Calculated properties

Ir substituting for Al in purple plague (AuAl2) (Fm-3m) (1 in 16) was studied in PBEsol, where its near-Fermi-level density of states (DOS, window half-width ≈ 0.4 eV) equals 0.354 states/eV per atom.
The Cd_Pd defect in SrPdAuGa2 (Cmme) (site fraction 1/6) was studied in PBEsol, where its near-Fermi-level density of states (DOS, window half-width ≈ 0.4 eV) equals 0.494 states/eV per atom.
Within HSE06, the Al_B defect in Fe5B2Si (I4/mcm) (site fraction 1/8) is found to have a near-Fermi-level density of states (DOS, window half-width ≈ 0.4 eV) of 0.281 states/eV per atom, a near-EF spin polarization of -28.72 % and a highest spin moment of any atom of 2.927 Bohr magnetons.
Zr substituting for Y in YAl6 (P4/nbm) (1 in 4) was studied in PBEsol, where its near-Fermi-level density of states (DOS, window half-width ≈ 0.4 eV) equals 0.334 states/eV per atom.
Within r2SCAN, the Au_Si defect (next to 4 Si and 4 Zr) in ZrSi2 (C2/c) (site fraction 1/20) is found to have a near-Fermi-level density of states (DOS, window half-width ≈ 0.4 eV) of 0.230 states/eV per atom.
W5Co2Ni5 (C2/m) was studied in r2SCAN, where its near-Fermi-level density of states (DOS, window half-width ≈ 0.4 eV) equals 0.917 states/eV per atom.
Sr2AgZn (Pm) was studied in PBEsol, where its near-Fermi-level density of states (DOS, window half-width ≈ 0.4 eV) equals 0.715 states/eV per atom.
Within r2SCAN, Fe7Co3PdNi3 (P4mm) (remark: doubtful: it relaxed to a cell whose proportions differ from the given one's by over 8%) is found to have a near-Fermi-level density of states (DOS, window half-width ≈ 0.4 eV) of 0.690 states/eV per atom, a near-EF spin polarization of -62.33 % and a highest spin moment of any atom of 3.212 Bohr magnetons.
ScHfCo2 (P4/mmm) was studied in r2SCAN, where its near-Fermi-level density of states (DOS, window half-width ≈ 0.4 eV) equals 0.371 states/eV per atom, its near-EF spin polarization equals 55.28 % and its highest spin moment of any atom equals 1.195 Bohr magnetons.
Within PBEsol, the neutral V_Cu defect in Pd6AuCu2Sn3 (Pmmm) (calculated in a cell of 24 atoms) is found to have a near-Fermi-level density of states (DOS, window half-width ≈ 0.4 eV) of 0.394 states/eV per atom.
Within LDA, ScTiCu4In2 (P4/mmm) is found to have a near-Fermi-level density of states (DOS, window half-width ≈ 0.4 eV) of 0.650 states/eV per atom.
Within HSEsol, Ti3ZnN (Pm-3m) is found to have a near-Fermi-level density of states (DOS, window half-width ≈ 0.4 eV) of 0.480 states/eV per atom.
Ag4Zn5 (I4/mmm) was studied in HSE06, where its near-Fermi-level density of states (DOS, window half-width ≈ 0.4 eV) equals 0.210 states/eV per atom.
Hf2ZrTi3N6 (C2/m) was studied in HSEsol+SOC, where its near-Fermi-level density of states (DOS, window half-width ≈ 0.4 eV) equals 0.306 states/eV per atom.
The neutral V_Ca defect in Ca2ZnGa4Al3 (P-4m2) (calculated in a cell of 30 atoms) was studied in PBEsol, where its near-Fermi-level density of states (DOS, window half-width ≈ 0.4 eV) equals 0.258 states/eV per atom.
Within PBEsol, Fe3RuNi8 (C2/m) is found to have a near-Fermi-level density of states (DOS, window half-width ≈ 0.4 eV) of 1.056 states/eV per atom, a near-EF spin polarization of -28.58 % and a highest spin moment of any atom of 2.771 Bohr magnetons.
Within LDA, the neutral H_i defect in Ti2Te (I4/mmm) (calculated in a cell of 27 atoms) is found to have a near-Fermi-level density of states (DOS, window half-width ≈ 0.4 eV) of 0.898 states/eV per atom.
A neutral Se-on-Ag antisite in Ag2V3S6Se (P31m) (36-atom cell) was studied in PBEsol (remark: doubtful: the cells may differ in a second way, such as a distortion that only some of them made, so their differences needn't come from the stated change), where its near-Fermi-level density of states (DOS, window half-width ≈ 0.4 eV) equals 0.437 states/eV per atom.
Within HSE06, CoAuSn4 (P4/mmm) is found to have a near-Fermi-level density of states (DOS, window half-width ≈ 0.4 eV) of 0.374 states/eV per atom.
fct CoPt was studied in PBEsol+SOC, where its near-Fermi-level density of states (DOS, window half-width ≈ 0.4 eV) equals 1.230 states/eV per atom, its highest spin moment of any atom equals 1.835 Bohr magnetons and its magnitude of the largest atomic orbital magnetic moment equals 0.097 Bohr magnetons. In experiments on it, the ordered moment is 1.7 μB (for Co, on a powder).
Zn2Y6Ga3Si (I4mm) (in the unit cell of Mg2Y6Ga3Si) was studied in PBEsol, where its near-Fermi-level density of states (DOS, window half-width ≈ 0.4 eV) equals 0.592 states/eV per atom.
Within HSE06, Pd3PtNi6 (Pm) (remark: doubtful: the cells may be in different spin or electronic states, so their differences needn't come from the stated change) is found to have a near-Fermi-level density of states (DOS, window half-width ≈ 0.4 eV) of 0.299 states/eV per atom, a near-EF spin polarization of -22.17 % and a highest spin moment of any atom of 1.325 Bohr magnetons.
Within LDA, In3Al3PSb5 (Pmm2) (on the lattice of In3Ga3PSb5) is found to have a near-Fermi-level density of states (DOS, window half-width ≈ 0.4 eV) of 0.396 states/eV per atom.
BeSnPBi (Cc) was studied in AM05, where its near-Fermi-level density of states (DOS, window half-width ≈ 0.4 eV) equals 0.071 states/eV per atom.
Within PBEsol, L12 Ni3Ge (under 9 GPa pressure) is found to have a near-Fermi-level density of states (DOS, window half-width ≈ 0.4 eV) of 0.641 states/eV per atom.
Y3Zn2CdIn6 (C2/m) was studied in LDA (VWN), where its near-Fermi-level density of states (DOS, window half-width ≈ 0.4 eV) equals 0.388 states/eV per atom.
Within GAM, the Co_Cu defect in AuCuSi (F-43m) (site fraction 1/8) is found to have a near-Fermi-level density of states (DOS, window half-width ≈ 0.4 eV) of 0.405 states/eV per atom.
Within HSE06, the Cu_Pt defect in CaPt2O4 (P42/mmc) (site fraction 1/8) is found to have a near-Fermi-level density of states (DOS, window half-width ≈ 0.4 eV) of 0.338 states/eV per atom.
Within r2SCAN, the neutral Pt_i defect in Zr6PtGe2 (P31m) (calculated in a cell of 27 atoms) is found to have a near-Fermi-level density of states (DOS, window half-width ≈ 0.4 eV) of 0.807 states/eV per atom.
The Pb_Mg defect in MgY3O (R-3m) (site fraction 1/7) was studied in LDA, where its near-Fermi-level density of states (DOS, window half-width ≈ 0.4 eV) equals 0.631 states/eV per atom.
Within r2SCAN, ordered Ta3ZnGa0.5Al1.5 (C2) is found to have a near-Fermi-level density of states (DOS, window half-width ≈ 0.4 eV) of 0.372 states/eV per atom, a Γ-point frequency of the computational cell's topmost phonon branch of 382.6 1/cm and a ΔE_mix vs. Amm2 Ta2ZnAl and Amm2 Ta2GaAl of -12.19 meV/atom.
Ir substituting for Zr in 1T-ZrTe2 (P-3m1) (1 in 9) was studied in r²SCAN+rVV10, where its near-Fermi-level density of states (DOS, window half-width ≈ 0.4 eV) equals 0.237 states/eV per atom.